Compound; Space group; Case; Theory; Remark; Result; experimental value
Lu2SiO5; P21/c; (10-1) surface, ending in O over O, O and Lu, from the bulk band edges; DFT-r2SCAN; -; conduction band minimum below the vacuum level 1.75 eV; -
O13V6(013) surface; Fmmm; top layer O, then O and O; DFT-r2SCAN; -; vacuum work function 5.84 eV; -
BiCrSe3; P21/m; -; r2SCAN+rVV10; -; conduction-band effective mass 0.56 m₀; -
CaCrSi4O10; P4/ncc; -; r2SCAN+U; -; V/N 12.9 Å3/atom; volume 12.86 Å³/atom (diffraction)
Ca2Se3Y; Immm; -; r2SCAN+rVV10; -; "free-carrier plasma energy without interband screening 3.81 eV; minimum unscreened ħω_p over polarizations 3.45 eV; lowest plasmon energy 1.73 eV; spectral width of the transmission window above the plasmon 1.61 eV; solar-weighted absorptance of an optically thick sample 62 %; fraction of daylight transmitted by a 10-nm-thick film 93 %"; -
wurtzite BeO; P63mc; diffusion of O-site F via O vacancies, q=+3; DFT-r2SCAN; The guest and the vacancy have formal charges of one sign, so they may repel, and be kept together only by the definition; "E_m in the (0 0 1) plane 2.23 eV; highest saddle-point energy for solute jumps 1.46 eV; upper bound on the 3D migration barrier 2.51 eV"; -
CrMnW2; Fm-3m; -; DFT-HSE06; -; "density of states within about 0.2 eV of the Fermi energy 0.438 states/eV per atom; average Fermi velocity 4.610 10⁵ m/s; C12 203.6 GPa; C44 157.1 GPa"; -
PS4Sc; P-1; -; r2SCAN+rVV10; -; "G-modulus 11.2 GPa; Young's modulus 27.6 GPa"; -
LaP2Zn2; P-3m1; -; DFT-r2SCAN; -; "mean Bader atomic volume of lanthanum 22.3 Å³; mean Bader atomic volume of zinc 14.2 Å³; mean Bader atomic volume of phosphorus 24.8 Å³"; -
cubic BP(111)B with an orthorhombic CaSc2O4(100) overlayer, coincidence cell 2; -; -; r2SCAN+rVV10; -; "ideal work of separation 1.38 J/m2; shortest interatomic distance across the interface 1.39 Å; dipole potential step across the interface -3.34 eV"; -
Ga3LaMn; I-4m2; -; DFT-r2SCAN; -; "PDOS(E_F) of lanthanum 5d orbitals per eV per atom of La 0.55; PDOS(E_F) of lanthanum 4f orbitals per eV per atom of La 0.079; PDOS(E_F) of manganese 3d orbitals per eV per atom of Mn 0.42; PDOS(E_F) of gallium 4s orbitals per eV per atom of Ga 0.035; PDOS(E_F) of gallium 4p orbitals per eV per atom of Ga 0.19"; -
Ge7Ir3; Im-3m; -; DFT-r2SCAN; -; "per-axis rms displacement of Ir atoms from equilibrium at 0 K 0.026 Å; per-axis rms displacement of Ge atoms from equilibrium at 0 K 0.038 Å"; -
chalcopyrite GeSb2Zn(211) surface; -; -; r2SCAN+D4; -; E_surf 0.70 J/m2; -
Cu3In2La; Cmmm; -; DFT-r2SCAN; -; "mean Bader atomic volume of lanthanum 23.2 Å³; mean Bader atomic volume of copper 15.8 Å³; mean Bader atomic volume of indium 22.5 Å³"; -
Ni2Sc2Sn; P4/mbm; -; DFT-r2SCAN; -; "Sn 5p orbital occupancy per atom 3.2; E_F-referenced center of mass of the occupied Sn 5p partial DOS -3.17 eV"; -
TaNbNi; Fddd; -; DFT-r2SCAN; -; V/N 15.5 Å3/atom; -
AlCuNiTi; F-43m; 12 GPa; DFT-HSE06; -; lowest q = 0 optical phonon frequency ν_opt (minus sign if imaginary) 156.0 cm⁻¹; -
ordered In0.25Ga0.75Sb0.5As0.5; Pm; -; PBE0; doubtful: it includes the strain energy of another functional's geometry; InGa3Sb4–InGa3As4 mixing energy (Pm endmembers as reference) 31.24 meV per atom; -
CrIr3; Pm-3m; +1.5% uniaxial deformation along [111]; PBEsol+DMFT; -; "largest local d moment surviving at long times in the paramagnet 1.156 μ_B; maximum equal-time d-shell moment 2.339 μ_B; effective mass enhancement 1.855"; -
FrH2K; R-3m; -; r2SCAN+rVV10; -; "electron effective mass for density of states calculations 1.1 m₀; effective density of states for electrons at T = 300 K 2.9e+19 cm^-3; gap to the next-higher conduction band 1.72 eV; effective mass (holes) 0.76 m₀; hole density-of-states effective mass 0.83 m₀; effective valence band density of states (300 K) 1.9e+19 cm^-3"; -
FO5V3; P-1; -; r2SCAN+U; -; magnetization 0.51 T; -
Ba2YAlS5; Cmc21; at 600 K; r2SCAN+rVV10; -; "lattice contribution to the thermal conductivity 1.4 W m⁻¹ K⁻¹; lattice contribution to thermal conductivity in the isotopically pure limit 1.4 W m⁻¹ K⁻¹; phonon thermal conductivity κ_ph in grains of size 100 nm 1.2 W m⁻¹ K⁻¹; thermal diffusivity of the lattice 0.92 mm²/s; isochoric volumetric heat capacity 1.56 MJ/(m³ K); heat-capacity-weighted anharmonic phonon linewidth as a percentage of frequency 3.1"; -
Cl4PbSr; I41/amd; -; r2SCAN+rVV10 shifted to the HSE06 gap; -; "ordinary index n_o at 589 nm (E ⊥ c) 1.96; real part of the refractive index for E ∥ c at 589 nm 1.95"; -
Mn2NNi; P63/mmc; -; DFT-r2SCAN; -; "Mn-site V_zz -1.89 ×10²¹ V/m²; asymmetry parameter of the electric field gradient at Mn 0.23; magnitude of the Mn quadrupole coupling constant 15.1 MHz; highest Mn NQR frequency 4.48 MHz; Ni-site V_zz -3.04 ×10²¹ V/m²; asymmetry parameter of the electric field gradient at Ni 0.94"; -